Computed values

C$_{17}$H$_{20}$F$_2$N$_4$O$_3$S in P1
functional: r2SCAN+rVV10
electrons per atom (filled shells, C 2p): 2.7
band centre from the valence band top (filled shells, C 2p): -5.72 eV
electrons per atom (filled shells, H 1s): 0.7
band centre from the valence band top (filled shells, H 1s): -6.13 eV
electrons per atom (filled shells, O 2p): 4.6
band centre from the valence band top (filled shells, O 2p): -4.58 eV

Sr2Rh3PdGe4 in P-4m2
functional: r2SCAN
interband ε2 (3 eV): 7.0
interband ε2 (5 eV): 5.7

Ta$_2$Pt$_3$S$_8$(100) surface in Pbam, S-terminated, with Pt, S, S, Ta and S beneath, from the bulk band edges
functional: r2SCAN
surface electron affinity: 4.69 eV

Sr$_3$AlSi$_3$ in C2/m
functional: r2SCAN
bulk modulus: 44 GPa

Sr$_3$RuO$_6$ in R-3
functional: r2SCAN
mean Bader basin volume (Sr): 17.4 Å³
mean Bader basin volume (Ru): 9.5 Å³
mean Bader basin volume (O): 16.0 Å³

Ba$_2$(BO$_3$)Br in P-3m1, bromine-on-oxygen antisite
functional: r2SCAN with HSE06 band edges
unpaired electrons (charge +1): 0.00
unpaired electrons (charge 0): 1
unpaired electrons (charge -1): 0.00

P63/mmc MoTe2(0001) on Pnnm CaCl2(010)
functional: r2SCAN+rVV10 with HSE06 band edges
valence offset (film less substrate): 3.38 eV
conduction offset (film less substrate): -2.46 eV

ZrMoGe in Pnma
functional: r2SCAN
unscreened plasma energy of free electrons: 3.04 eV
least unscreened plasma energy over polarisations: 2.60 eV
lowest plasmon: 19.90 eV
sunlight absorbed by an opaque piece: 45 %
daylight through a 10 nm film: 20 %
width of hyperbolic range: 0.00 eV

RhSbSe in P2$_1$3, conduction electrons
functional: r2SCAN with spin–orbit coupling
remark: The undoped crystal's own electrons and holes change the coefficient by 10 μV/K or more up to 10¹⁸ per cm³ at 600 K and up to 10¹⁹ at 900 K, and the second set's often at heavier doping and lower temperature too. Those values, of which some even have their sign reversed, hang on the gap, and on giving electrons and holes the same relaxation time. r2SCAN usually makes a gap too narrow. HSE06 gives these bands a gap of 1.13 eV
Seebeck coefficient at 300 K (doping 1e+18 per cm³): -685 μV/K
Seebeck coefficient at 300 K (doping 1e+19 per cm³): -486 μV/K
Seebeck coefficient at 300 K (doping 1e+20 per cm³): -291 μV/K
Seebeck coefficient at 300 K (doping 1e+21 per cm³): -114 μV/K

HfGeSi in Cmcm
functional: r2SCAN
colour CIELAB (L*): 77
colour CIELAB (a*): 3
colour CIELAB (b*): 0.00
colour CIELAB (C*): 3

Ta$_3$IrNi$_3$Si$_5$ in R3m
functional: PBEsol
volume: 15.0 Å³ per atom

Ag2HgSiSe2S2 in C2
functional: an optimally tuned hybrid with spin-orbit coupling
calculated band gap: 1.56 eV

NiNb2O6 in Pbcn
functional: r2SCAN+U
volume: 11.2 Å³ per atom
observed: volume = 11.16 Å³/atom (diffraction)

LiSc$_3$Br$_8$ in R-3m, lithium interstitial migration, path: the easiest that leads in all three directions
functional: r2SCAN+rVV10 on a learned potential's paths
migration barrier in all three directions: 0.59 eV

CrMnPt$_{14}$ in P4/mmm
functional: r2SCAN
quadrupole coupling size (Mn): 1.19 MHz
highest NQR line (Mn): 0.357 MHz

Zr$_2$Co$_3$CuAl$_2$ in P3m1
functional: r2SCAN
elastic constant (C11): 234 GPa
elastic constant (C12): 79.5 GPa
elastic constant (C13): 85.8 GPa
elastic constant (C33): 236 GPa
elastic constant (C44): 63.2 GPa
elastic constant (C14): 3.6 GPa